* Nb10Ge6B [P-31m]: r2SCAN E_f -0.6 eV atom⁻¹
* cubic SrRu4Bi12 [Im-3, No. 204]: r²SCAN+rVV10 E_f -0.1 eV atom⁻¹
* tetragonal La3AgZn2 [P4/mmm, No. 123]: r2SCAN E_f -0.3 eV atom⁻¹
* hexagonal Zr2Co3Ge [P6_3/mmc, No. 194]: r2SCAN E_f -0.4 eV atom⁻¹
* tetragonal Pd2CuSn [P4/mmm, No. 123]: r2SCAN E_f -0.4 eV atom⁻¹
* trigonal NbTeI [P31m, No. 157]: r²SCAN+rVV10 E_f -0.5 eV atom⁻¹
* monoclinic C12H14CdCl4N2 [P2_1/c, No. 14]: r²SCAN+rVV10 E_f -0.3 eV atom⁻¹
* marcasite-type FeSe2 [Pnnm]: revTPSS E_f -0.4 eV atom⁻¹ [observed: formation enthalpy = -108.7 kJ/mol (powder, 298.15 K, assessed thermochemical data)]